First-principles data

| Formula | Space group | System | Functional | Remark | Result | observed |
|---|---|---|---|---|---|---|
| alpha-nickel diarsenide | - | - | DFT-r2SCAN | - | atomic volume 16.0 Å³ per atom | volume 16.03 Å³/atom (diffraction) |
| BaAgGe3 | I4mm | - | DFT-r2SCAN | - | enthalpy of formation -0.34 eV/atom | - |
| MnMo2S4 | C2/m | - | DFT-HSE06 | - | calculated minimum direct band gap 1.11 eV | - |
| PCl3 | P-1 | - | PET-OMAD-S+D3(BJ) (machine-learned potential) | - | B0 8 GPa | - |
| perovskite-type Mn4C | - | +3.6% [001] uniaxial strain | DFT (LDA) | doubtful: the run may have ended in a false, metastable or unconverged electronic or spin state | density of states within about 0.2 eV of the Fermi energy 1.352 states/eV per atom; maximum local spin moment 0.002 Bohr magnetons | - |
| BaCaFe4O7 | Cc | - | r2SCAN+U | - | bulk modulus divided by modulus of rigidity 3.22; longitudinal wave speed cL 5.60 km s⁻¹; transverse elastic wave velocity vt 2.62 km s⁻¹; Debye-averaged speed of sound 2.95 km s⁻¹; Debye temp. 364 K; theoretical minimum κL 1.0 W/(m K) | - |
| VNi7 | Fm-3m | - | DFT-r2SCAN | - | enthalpy of formation -0.05 eV/atom | - |
| Cu3Sn | Cmcm | - | DFT-r2SCAN | - | avg. on-site spring constant k of Cu 74 N/m; avg. on-site spring constant k of Sn 130 N/m | - |
| Y3Mg3Pt2Ag | P-62m | - | DFT-r2SCAN | - | R(450 nm) 53 %; R(550 nm) 60 %; R(633 nm) 60 %; R(650 nm) 58 % | - |
| Al0.5Ba0.24Si0.18La0.08O1.033N0.291 glass | - | - | r2SCAN+rVV10 | a learned potential made the glass; this method failed its lab check; its conductivities tend to be low | Allen-Feldman thermal conductivity at 300 K 0.693 W/(m K); thermal diffusivity at 300 K 0.358 mm²/s | - |
| TiMoAs2 | Pmc21 | - | r2SCAN+DMFT at 600 K with a fixed double counting, paramagnetic | - | band gap of the paramagnetic state from DMFT 0.0 eV; DMFT mass enhancement 1.14; DMFT local moment μ_loc (instantaneous) 1.732 Bohr magnetons; long-time μ_loc (DMFT) 0.13 Bohr magnetons | - |
| Ba2GaSn2 | C2/m | - | DFT-r2SCAN | - | total DOS at the Fermi energy calculated with SOC 0.31 per eV per atom | - |
| KNaCeSe3 | P21/m | - | r2SCAN+rVV10 | - | average Bader charge of K 0.79 e; average Bader charge of Na 0.86 e; average Bader charge of Ce 1.85 e; average Bader charge of Se -1.17 e | - |
| Pb5(PO4)3Cl | P63/m | (10-10) surface, ending in Pb over O, from the bulk band edges | DFT-r2SCAN | - | E_vac − E_CBM 2.48 eV | - |
| Al2GeTe | I-42d | at 600 K | r2SCAN+rVV10 | - | κ_lat (a axis) 11 W/(m K); b-axis lattice thermal conductivity 11 W/(m K); LTC along the c-axis 9.9 W/(m K) | - |
| Na2Ru(OH)6 | P-3 | - | r2SCAN+rVV10 | - | enthalpy of formation -1.28 eV/atom | - |